At the r2SCAN+rVV10 level, GeClBr (C2/m) (remark: without LO-TO splitting) shows a maximum zone-center phonon frequency (no LO-TO splitting) of 287 1/cm.

At the PBEsol level, Na3SbTe4 (I-43m) (remark: without LO-TO splitting) shows a maximum zone-center phonon frequency (no LO-TO splitting) of 186 1/cm.

According to MACE-MPA-0 (machine-learned potential), Al1 Cu1 Nb1 (P6$_{3}$/mmc) (remark: without LO-TO splitting) has a maximum zone-center phonon frequency (no LO-TO splitting) of 317 1/cm.

At the r2SCAN level, As2 Br1 La3 O7 (P4$_{2}$/mnm) (remark: has imaginary modes; without LO-TO splitting) shows a maximum zone-center phonon frequency (no LO-TO splitting) of 791 1/cm.

According to PBEsol, Li1 Se2 Y1 (I4$_{1}$/amd) (remark: without LO-TO splitting) has a maximum zone-center phonon frequency (no LO-TO splitting) of 196 1/cm.

At the PBEsol level, Al4 C4 Si1 (P6$_{3}$mc) (uniaxially strained by +3% along [1$\bar{1}$00]) (remark: without LO-TO splitting) shows a maximum zone-center phonon frequency (no LO-TO splitting) of 891 1/cm.

According to PET-OMat-S (machine-learned potential), L10 FeNi2Ga (I4/mmm) (remark: without LO-TO splitting) has a maximum zone-center phonon frequency (no LO-TO splitting) of 260 1/cm.

According to r2SCAN, Ca1 La4 O13 Si3 (P6$_{3}$) (remark: without LO-TO splitting) has a maximum zone-center phonon frequency (no LO-TO splitting) of 1014 1/cm.

According to HISS, TiNi4 (I4/m) (remark: without LO-TO splitting) has a maximum zone-center phonon frequency (no LO-TO splitting) of 248 1/cm.

At the PET-MAD-S 1.6 (machine-learned potential) level, C5 Mo2 Si2 Ti1 (P3m1) (remark: without LO-TO splitting) shows a maximum zone-center phonon frequency (no LO-TO splitting) of 817 1/cm.

At the HSE06 level, Pt1 Y2 Zn1 (P4/mmm) (remark: without LO-TO splitting) shows a maximum zone-center phonon frequency (no LO-TO splitting) of 180 1/cm.

According to HSE06, perovskite YTiO3 (Pnma) (remark: without LO-TO splitting) has a maximum zone-center phonon frequency (no LO-TO splitting) of 675 1/cm. Experimentally, it has a highest zone-centre phonon of 650 cm⁻¹ (single crystal, 80 K, polarized Raman scattering).

According to PET-OMAD-S (machine-learned potential), Na2BeGeP2 (P3m1) (remark: without LO-TO splitting) has a maximum zone-center phonon frequency (no LO-TO splitting) of 662 1/cm.

At the HSE06+D3(BJ) level, Ga2 S1 Se1 (R3m) (+1% [1$\bar{1}$00] uniaxial strain, lateral dimensions fixed) (remark: without LO-TO splitting) shows a maximum zone-center phonon frequency (no LO-TO splitting) of 355 1/cm. In the lab, unstrained GaSe0.5S0.5 (alloy, layered hexagonal, P63/mmc) shows a highest zone-centre phonon of 340 cm⁻¹ (Raman spectroscopy).

At the r2SCAN level, Ba2 N15 Rb1 (P2/c) (remark: without LO-TO splitting) shows a maximum zone-center phonon frequency (no LO-TO splitting) of 2183 1/cm.